Computed values

rock salt GeTe | LDA | volume: 25.5 Å³ per atom; vs observed: volume 27.27 Å³/atom (diffraction)
cubic ZnAg (Fd-3m, cubic) | HSE06 | calculated band gap: 0.00 eV; vs observed: ZnAg (phase not stated): band gap 0 eV (metallic, no gap)
cubic GeSe2 (Pa-3, cubic), lattice fixed to that of PbSe2 | PBEsol | lowest optical phonon at the zone centre (negative if imaginary): -106.8 cm⁻¹
Im-3m W(110) on Ia-3 Gd2O3(110) | r²SCAN+rVV10 | shortest distance across: 1.85 Å | interface dipole: 2.93 eV
orthorhombic BiPt3O6 (Cmmm, orthorhombic) | r2SCAN | mean Bader charge (Bi): 1.95 e | mean Bader charge (Pt): 1.27 e | mean Bader charge (O): -0.96 e
hexagonal AgAlO2 (P6_3/mmc, hexagonal), Al vacancy | r²SCAN with HSE06 band edges (remark: further charges may be stable) | transition level above valence band (-2/-3): 1.53 eV | transition level below conduction band (-2/-3): 1.32 eV
monoclinic NaMoSi2O6 (C2/c, monoclinic) | r²SCAN+U | energy above hull: 65 meV/atom | density: 4.05 g/cm³
rhombohedral CdInSbTe (R3m, rhombohedral) | QSGW with the vertex | band gap by QSGW with the vertex: 1.01 eV | least direct gap by QSGW with the vertex: 1.01 eV
orthorhombic Y3Ge5 (101) surface, Ge-terminated, with Ge and Ge beneath | r2SCAN | work function: 4.00 eV
LaAg4Cd7 (I41/a) | r2SCAN | formation energy: -0.17 eV per atom
triclinic Li8NbO6 (P-1, triclinic) | r²SCAN and HSE06 | electronic permittivity: 3.28 | ionic permittivity: 9.80 | refractive index: 1.81 | birefringence: 0.025 | reflectance below the gap: 0.083 | electronic polarisability: 13.4 Å³ per formula unit
monoclinic La4PtN2Te2 (C2/m, monoclinic) | r²SCAN+rVV10 | field gradient Vzz (N): -1.49 ×10²¹ V/m² | field gradient's asymmetry (N): 0.84 | quadrupole coupling size (N): 0.735 MHz | highest NQR line (N): 0.705 MHz | field gradient Vzz (Te): 3.85 ×10²¹ V/m² | field gradient's asymmetry (Te): 0.13